Within r²SCAN with HSE06 band edges, N replacing Te (N_Te) in Cu₃VTe₃S [#160] (optimal growth conditions for forming the defect) (remark: further charges may be stable) is found to have a formation energy with the Fermi level at midgap of 1.99 eV. the (101̄1) BaGa₄O₇ surface [#176] (terminated by a half layer of O over Ba (out of BaO₂), 2 O (out of BaO₂), Ga, Ga, O, a half layer of O and Ga, from the bulk band edges) was studied in DFT (r2SCAN), where its surface IP equals 6.86 eV. Within DFT (r2SCAN), neutral Pd on the La site (Pd_La) (next to 12 Si) in La₂PdSi₃ [#191] (24-site supercell) is found to have an electronic DOS in a window of about ±0.4 eV centered on the Fermi energy of 0.423 states/eV per atom. Tl₂SrMnCl₆ [#148] was studied in r²SCAN+U+rVV10, where its electric field gradient Vzz at Mn equals 0.30 ×10²¹ V/m², its ηQ(Mn) equals 0.00, its absolute value of the nuclear quadrupole coupling constant of manganese equals 2.38 MHz, its highest Mn NQR frequency equals 0.714 MHz, its electric field gradient Vzz at Cl equals 4.82 ×10²¹ V/m² and its ηQ(Cl) equals 0.09. wurtzite BP was studied in DFT (r2SCAN), where its formation energy equals -0.47 eV per atom. Experiment gives BP (F-43m) a formation enthalpy of -115 kJ/mol (from β-rhombohedral boron and white phosphorus, at 298 K, by fluorine combustion calorimetry). CoGaAlS₄ [#91] was studied in DFT (r2SCAN), where its volume per atom equals 17.9 A^3/atom. Within r²SCAN + spin-orbit coupling, Na₂TlLaF₈ [#47] is found to have a r2SCAN Eg w/ SOC of 3.68 eV. Within r²SCAN+rVV10, hexagonal Al₄SiC₄(101̄0) with a cubic ZrN(100) overlayer is found to have a smallest cross-interface atomic separation of 1.94 Å and an interface dipole (ID) of -1.55 eV. Within MACE-MPA-0+D3(BJ) (machine-learned potential), CuV₂O₆ [#2] (-0.5% strain applied along the [001] axis) (remark: without LO-TO splitting) is found to have a highest optical phonon frequency at Γ of 839 cm⁻¹. Within DFT (r2SCAN), VMo₃N₄ [#186] is found to have a largest site-resolved magnetic moment of 0.91 μ_B, a magnetisation μ0M of 0.04 T, a magnitude of the spin polarization at the Fermi level of 50 % and a lowest energy among non-FM spin configurations, referenced to FM of 7 meV per magnetic atom. Hf3Cu4Sn4 [I-42m] was studied in DFT (r2SCAN), where its interband contribution to ε2 at 3 eV equals 15 and its interband contribution to ε2 at 5 eV equals 9.5. Within DFT (r2SCAN), Y₃ScS₆ [#11] is found to have a root-mean-square displacement of Y along one axis at 298 K of 0.084 Å, a root-mean-square displacement of Sc along one axis at 298 K of 0.088 Å and a root-mean-square displacement of S along one axis at 298 K of 0.085 Å. Within DFT (r2SCAN), CaMnOSe [Cmc21] is found to have a high-frequency edge of the phonon DOS of 569 cm⁻¹, a maximum ωLO(Γ) of 569 cm⁻¹, an arithmetic mean of the phonon frequencies of 222 cm⁻¹, a ΘD from the first moment of the phonon DOS of 426 K, a largest gap in the vibrational density of states (VDOS) of 51 cm⁻¹ and a zero-point energy (ZPE) of 41.3 meV atom⁻¹. W₅Mo₇ [#10] (+2% (001) biaxial strain, out-of-plane dimension fixed) was studied in DFT (r2SCAN) (remark: doubtful), where its 589 nm refractive index equals 3.888. GaBNP [P3m1] (at 6 GPa) was studied in r²SCAN-L, where its calculated lowest direct band-gap energy E_dir equals 0.783 eV. Within r²SCAN with HSE06 band edges, V on Zn's site in ZnWO3F2 [Cmcm] is found to have a charge-state transition level (+3/+2) referenced to the VBM of 1.78 eV, a charge-state transition level (+3/+2) under the CBM of 3.26 eV, a charge-state transition level (+2/+1) referenced to the VBM of 2.74 eV, a charge-state transition level (+2/+1) under the CBM of 2.30 eV, a charge-state transition level (+1/0) referenced to the VBM of 3.91 eV and a charge-state transition level (+1/0) under the CBM of 1.13 eV. Within r²SCAN shifted to the HSE06 gap, Na₄NpO₄ [#12] is found to have a n(0) of 1.76, a high-frequency dielectric constant ε∞ of 3.11, a 589 nm refractive index of 1.86, a birefringence Δn at long wavelengths of 0.117, a birefringence at 589 nm of 0.183 and a direct absorption onset at α = 1 μm⁻¹ of 2.18 eV. Within DFT-LDA, Co₅Ge [#65] is found to have a formation energy of -0.09 eV per atom. Li₂SrThCl₈ [#10] was studied in r²SCAN+rVV10, where its E_above_hull equals 95 meV atom⁻¹, its cohesive energy of the solid equals 4.26 eV per atom, its D_calc equals 3.16 g/cm^3 and its SOC-corrected formation energy equals -2.425 eV per atom. Within DFT (r2SCAN), Y₃RhC₄ [#71] is found to have a C11 of 237 GPa, a C12 of 140 GPa, a C13 of 84.0 GPa, a C22 of 247 GPa, a C23 of 95.3 GPa and a C33 of 277 GPa. Within DFT (r2SCAN), Ti₂RhPdCu₂Al₂ [#115] is found to have a formation energy of -0.62 eV per atom. Ir₃Pt [#166] was studied in DFT (r2SCAN), where its intermediate-to-maximum principal plasma frequency ratio equals 1, its solar absorptance αs (flat surface) equals 19 %, its visible light transmittance of a film 10 nm thick equals 11 %, its −ε′/ε″ (633 nm) equals 0.82, its reflectance (633 nm) equals 77 % and its polarization-dependent reflectance difference (633 nm) equals 3 points. Within r²SCAN+rVV10 with HSE06 band edges, Sr replacing In (Sr_In) in InP (optimal growth conditions for forming the defect) is found to have a formation energy with the Fermi level at midgap of 2.33 eV. Within r²SCAN+rVV10 with HSE06 band edges, Zr on Y's site in YCuTe2 [P3m1] (in the growth that favours it most) is found to have a formation energy at the VBM for charge state +1 of 0.48 eV, a formation energy at the VBM for charge state 0 of 1.17 eV, a formation energy at the VBM for charge state -1 of 2.33 eV, a formation energy at the VBM for charge state -2 of 3.70 eV and a formation energy at the VBM for charge state -3 of 5.34 eV. Cu₃ZnGa₂ [#123] was studied in PET-OMat-S (machine-learned potential), where its lowest optical phonon frequency at Γ (imaginary shown as negative) equals 76.67 cm⁻¹. Cs₂Mn(CO₃)₂ [#166] was studied in r²SCAN+U, where its E_above_hull equals 37 meV atom⁻¹ and its D_calc equals 4.21 g/cm^3. Ru2GaAl [P4/mmm] was studied in DFT (r2SCAN), where its reflectance at 450 nm equals 40 %, its reflectance at 550 nm equals 24 %, its reflectance at 633 nm equals 45 % and its reflectance at 650 nm equals 55 %. MnNi₂CuN [#123] was studied in DFT (r2SCAN), where its minimum nickel–nitrogen bond distance d_min equals 1.87 Å, its minimum manganese–nitrogen bond distance d_min equals 1.91 Å and its minimum manganese–copper bond distance d_min equals 2.65 Å. GaVO₄ [#12] was studied in DFT (r2SCAN), where its volume per atom equals 11.3 A^3/atom. HfZrTi₂V₂Ru₂ [#115] (lattice fixed to that of HfZrTi₂Mn₂Ru₂) was studied in DFT (r2SCAN) (remark: doubtful), where its C44 equals 75.57 GPa, its VRH Poisson's ratio equals 0.315, its polycrystalline longitudinal sound velocity equals 5.856 km s⁻¹, its S-wave velocity of the polycrystalline material equals 3.042 km s⁻¹ and its elastic-constant Debye temperature TD equals 407.3 K. Sr2FeAsO6 [Fm-3m] (at 600 K) was studied in r²SCAN+U, where its 50% quantile of the κL-weighted phonon frequency distribution equals 112 cm⁻¹ and its 90% quantile of the κL-weighted phonon frequency distribution equals 314 cm⁻¹. CaO (+1.8% shear, axes [110] and [001]) was studied in r²SCAN+D4, where its calculated band gap equals 4.16 eV. Measurements on unstrained CaO (Fm-3m) find a band gap of 7.0 eV.